Computed values

Nb6GePt (Pm-3)
functional: r2SCAN
theoretical density: 9.966 g cm⁻³
average nearest-neighbor distance ⟨dNN⟩: 2.644 angstrom
lattice parameter a: 5.161 angstrom
mean Ge-site bond distance (CN = 12): 2.889 angstrom

Ca2PI (R-3m), at 600 K
functional: r2SCAN+rVV10
cubic anharmonic force as a percentage of the harmonic force at classical thermal displacements: 26
100 × τ_4ph⁻¹/τ_total⁻¹ for heat-carrying modes: 20
percentage of lattice thermal conductivity from wave-like tunnelling: 7

Cs2KCuF6 (Fm-3m)
functional: r2SCAN
energy above the convex hull: 0.0 meV atom⁻¹
atomisation energy per atom: 3.74 eV/atom
theoretical density: 4.47 g cm⁻³

Ti4MoCo intermetallic (P3m1)
functional: r2SCAN
magnetization M: 0.35 Bohr magnetons per atom

Be3Al2Si6O18 (P6/mcc)
functional: r2SCAN+D4
shear modulus (isotropic average): 79.1 GPa
isotropic Young's modulus: 208 GPa
isotropic Poisson ratio ν: 0.312
elastic stiffness constant C11: 312 GPa
elastic stiffness constant C12: 131 GPa
elastic stiffness constant C13: 122 GPa
experiment: shear modulus = 79.2 GPa (beryl, 298 K, isotropic average), Poisson's ratio = 0.306 (beryl, single crystal, 298 K, sample of density 2.724 g/cm3, Hill average from single-crystal elastic constants, ultrasonic pulse), C11 = 297.1 GPa (beryl), C12 = 128.9 GPa (hexagonal, single crystal, 298 K), C13 = 118.5 GPa (hexagonal, single crystal, 298 K)

C14H11CsO4 (C2/c)
functional: r2SCAN+rVV10
mean Bader atomic volume of cesium: 35.5 Å3
mean Bader atomic volume of hydrogen: 5.9 Å3
mean Bader atomic volume of carbon: 10.5 Å3
mean Bader atomic volume of oxygen: 17.3 Å3

ThGe2 (thorium germanide) (Cmmm)
functional: r2SCAN
compression modulus: 95 GPa

Cd2SiO4 (Fddd)
functional: PBEsol
compression modulus: 124 GPa
experiment: bulk modulus = 119.5 GPa (by diffraction, on a single crystal)

Ca6GeO8 (Fm-3m)
functional: r2SCAN
shear modulus μ: 76 GPa
Young's modulus: 186 GPa

Y4IrSe2 (yttrium iridium selenide) (Cmcm)
functional: r2SCAN+rVV10
electronic density of states N(EF) with SO coupling: 0.55 per eV per atom

NbS3 (niobium sulfide) (P21/m)
functional: r2SCAN+rVV10
compression modulus: 57 GPa

P4/nmm AgLaOS(001) on Pbcn AlTaO4(010)
functional: r2SCAN+rVV10
smallest cross-interface atomic separation: 2.26 angstrom

PbCd5O2(OH)6F4 (P1)
functional: r2SCAN+rVV10
shear modulus μ: 31 GPa
Young's modulus: 84 GPa

Sr2Pd2In (Immm)
functional: r2SCAN
volume: 25.8 A^3/atom
experiment: Sr2Pd2In (C2/c): volume = 25.54 Å³/atom (diffraction)

ZnBeTe2 (zinc beryllium telluride) (Pmn21)
functional: r2SCAN+rVV10
rms displacement of Zn along the a axis at 298 K: 0.114 angstrom
rms vibrational amplitude of Zn in the b direction at 298 K: 0.110 angstrom
root-mean-square displacement of zinc along the c axis at 298 K: 0.113 angstrom
rms displacement of Be along the a axis at 298 K: 0.107 angstrom
rms vibrational amplitude of Be in the b direction at 298 K: 0.107 angstrom
root-mean-square displacement of beryllium along the c axis at 298 K: 0.106 angstrom

VRh intermetallic (Cmmm)
functional: r2SCAN
mean ε2 over 800–2500 nm (interband only, no Drude term): 47